{"compound": "rhombohedral Ag₅Ge", "space_group": "No. 155", "method": "GGA-PBEsol", "remark": "without LO-TO splitting", "highest Γ-point phonon frequency [cm⁻¹]": 177}
{"compound": "orthorhombic ZrNbSi", "space_group": "No. 62", "method": "r²SCAN", "E_f [eV/atom]": -0.81}
{"compound": "Au5CdAl2", "space_group": "Immm", "method": "r²SCAN", "400–700 nm absorption cross section per volume of a sphere in water in the small-particle limit [μm²/μm³]": 18, "700–1350 nm absorption cross section per volume of a sphere in water in the small-particle limit [μm²/μm³]": 2.8}
{"compound": "hexagonal TiNiP", "space_group": "No. 187", "method": "rSCAN", "V/N [Å^3/atom]": 13.0}
{"compound": "tetragonal Ru₂WO₆", "space_group": "No. 136", "method": "r2SCAN+U", "total magnetic moment per atom [Bohr magnetons per atom]": 0.00}
{"compound": "TiSnS3", "space_group": "Pnma", "method": "r2SCAN+rVV10", "calculated minimum direct band gap [eV]": 0.42, "calculated SOC-corrected band gap [eV]": 0.38}
{"compound": "hexagonal magnesium sulfide", "space_group": "No. 186", "method": "r²SCAN", "average Mg vibrational frequency ωav [cm⁻¹]": 261, "average S vibrational frequency ωav [cm⁻¹]": 237}
{"compound": "monoclinic Ca₃PtAl₃", "space_group": "No. 12", "method": "r²SCAN", "450 nm reflectance [%]": 56, "550 nm reflectance [%]": 61, "633 nm reflectance [%]": 63, "650 nm reflectance [%]": 65}
{"compound": "monoclinic Na₂SrZn₂S₄", "space_group": "No. 12", "method": "r²SCAN", "V/N [Å^3/atom]": 23.5}
{"compound": "monoclinic Hf₂ZrNi₄Si₄", "space_group": "No. 12", "system": "neutral interstitial silicon, supercell of 33 atoms", "method": "r²SCAN", "DOS within ~0.4 eV of EF [states/eV per atom]": 0.379}
{"compound": "monoclinic SrV₂O₂F₈", "space_group": "No. 12", "method": "r2SCAN+rVV10 shifted to the HSE06 gap", "refractive index in the long-wavelength limit": 1.65, "ion-clamped dielectric constant": 2.73, "n(589 nm)": 1.68, "Δn(λ → ∞)": 0.191, "birefringence at 589 nm": 0.204, "Vd": 37}
{"compound": "tetragonal FePt₅Zn₄(101) surface", "space_group": "No. 123", "system": "t_film = 11.1 Å", "method": "HSE", "calculated band gap Eg [eV]": 0.00}
{"compound": "hexagonal EuYbSn", "space_group": "No. 194", "method": "r²SCAN", "partial DOS of Eu 5d states at EF per eV and Eu atom": 0.13, "partial DOS of Eu 4f states at EF per eV and Eu atom": 0.14, "partial DOS of Yb 5d states at EF per eV and Yb atom": 0.074, "partial DOS of Yb 4f states at EF per eV and Yb atom": 2.47, "partial DOS of Sn 5s states at EF per eV and Sn atom": 0.004, "partial DOS of Sn 5p states at EF per eV and Sn atom": 0.099}
{"compound": "tetragonal Li₂CePrO₂Te₂", "space_group": "No. 99", "method": "r²SCAN", "remark": "4f levels left out", "convex hull distance ΔE_hull [meV per atom]": 8, "density [g cm⁻³]": 5.69, "net moment μ_net not counting the praseodymium 4f electrons [μB per formula unit]": 0.00}
{"compound": "tetragonal TaNi₄P₂(001) surface", "space_group": "No. 136", "system": "t_film = 8.7 Å", "method": "r²SCAN", "average nearest-neighbor distance [Å]": 2.250, "film thickness (nucleus to nucleus) [Å]": 7.204, "closest atom–atom distance [Å]": 2.174}
{"compound": "hexagonal V₂IrC", "space_group": "No. 194", "method": "r²SCAN", "nearest-neighbour bond length d(V–C) [Å]": 2.00, "nearest-neighbour bond length d(V–Ir) [Å]": 2.68}
{"compound": "amorphous Nb2O5", "system": "Ag on Nb's site", "method": "HSE", "remark": "this method missed its lab check; a learned potential made the glass", "trap level σ over sites (vertical transition 0 → -1, energies from Ev) [eV]": 0.16, "trap level σ over sites (vertical transition -1 → 0, energies from Ev) [eV]": 0.16, "trap level σ over sites (vertical transition -1 → -2, energies from Ev) [eV]": 0.48, "trap level σ over sites (vertical transition -3 → -2, energies from Ev) [eV]": 0.10, "trap level σ over sites (vertical transition -3 → -4, energies from Ev) [eV]": 0.10, "trap level σ over sites (vertical transition -4 → -3, energies from Ev) [eV]": 0.20}
{"compound": "cubic Fe₃Ga", "space_group": "No. 223", "method": "r²SCAN", "V/N [Å^3/atom]": 12.3, "measured": "Fe3Ga (Pm-3m): volume = 12.45 Å³/atom (diffraction)"}
{"compound": "4H-silicon carbide", "space_group": "No. 186", "system": "gallium substitutional on carbon, on the 2b lattice site, (x, y, z) = (1/3, 2/3, 0.44)", "method": "r2SCAN with HSE06 band edges", "remark": "further charges may be stable", "number of unpaired electrons in the +3 charge state": 2, "number of unpaired electrons in the 0 charge state": 1, "number of unpaired electrons in the -1 charge state": 0.00}
{"compound": "monoclinic Sc₂Mn₄Si₃C₃", "space_group": "No. 15", "method": "r²SCAN", "average atomic basin volume of scandium from Bader analysis [Å³]": 9.9, "average atomic basin volume of manganese from Bader analysis [Å³]": 9.6, "average atomic basin volume of silicon from Bader analysis [Å³]": 16.9, "average atomic basin volume of carbon from Bader analysis [Å³]": 10.7}
{"compound": "monoclinic AlNbO₄(001)/cubic InP(100) interface", "method": "r2SCAN+rVV10 with HSE06 band edges", "valence band lineup (AlNbO₄ measured from InP) [eV]": -4.11, "conduction band lineup (AlNbO₄ measured from InP) [eV]": -0.381}
{"compound": "monoclinic C₄H₁₂Br₄CuN₂", "space_group": "No. 15", "system": "under 12 GPa pressure", "method": "r2SCAN+D3(BJ)", "minimum optical phonon frequency ω_min at the Γ point (imaginary modes negative) [cm⁻¹]": 45.24}
{"compound": "cubic RbPbRhF₆", "space_group": "No. 216", "method": "PET-MAD-S 1.6 (machine-learned potential)", "minimum optical phonon frequency ω_min at the Γ point (imaginary modes negative) [cm⁻¹]": -109.5}
{"compound": "tetragonal MgMnInO₄", "space_group": "No. 91", "system": "temperature: 300 K", "method": "r2SCAN+U", "frequency at 50% cumulative lattice thermal conductivity [cm⁻¹]": 55, "frequency at 90% cumulative lattice thermal conductivity [cm⁻¹]": 118}
{"compound": "CsPbVSe4", "space_group": "P21/c", "method": "r2SCAN+rVV10", "V/N [Å^3/atom]": 32.3}
{"compound": "rhombohedral PdTiF₆", "space_group": "No. 148", "method": "r2SCAN shifted to the HSE06 gap", "refractive index in the long-wavelength limit": 1.69, "ion-clamped dielectric constant": 2.85, "n(589 nm)": 1.72, "Δn(λ → ∞)": 0.026, "birefringence at 589 nm": 0.031, "Vd": 25}
{"compound": "BaTiO3", "space_group": "Amm2", "method": "r²SCAN", "minimum optical phonon frequency ω_min at the Γ point (imaginary modes negative) [cm⁻¹]": -74.13, "ε∞ (isotropic average)": 5.295, "long-wavelength index of refraction (isotropic average)": 2.301, "measured": "refractive index = 2.395 (orthorhombic, at 589 nm, least principal value); BaTiO3 (tetragonal perovskite, P4mm): electronic permittivity = 5.3 (single crystal, ellipsometry)"}
{"compound": "hexagonal strontium hydroxychloride(101̄3) surface", "space_group": "No. 186", "method": "r²SCAN", "surface energy [J/m²]": 0.48}
{"compound": "orthorhombic RuCuAl₂", "space_group": "No. 44", "method": "GGA-PBEsol", "calculated band gap Eg [eV]": 0.00}
{"compound": "triclinic ZnRe₂O₈·4H₂O", "space_group": "No. 2", "method": "r2SCAN+rVV10", "mean Bader charge on zinc atoms [e]": 1.47, "mean Bader charge on rhenium atoms [e]": 2.95, "mean Bader charge on oxygen atoms [e]": -1.04, "mean Bader charge on hydrogen atoms [e]": 0.64}
{"compound": "tetragonal Hg₂SnSiP₄", "space_group": "No. 82", "system": "hydrogen interstitial defect", "method": "the study of a defect (r2SCAN, against HSE06's band edges)", "defect formation energy at mid-gap under the most favorable growth conditions [eV]": 1.03}
{"compound": "Zn(HSeO3)2·4H2O", "space_group": "C2/c", "method": "r2SCAN + spin-orbit coupling", "valence-band spin splitting Δv [meV]": 0.00, "spin-splitting coefficient αVB [eV Å]": 0.00, "spin splitting of the conduction band [meV]": 0.00, "conduction-band spin-splitting coefficient α [eV Å]": 0.00}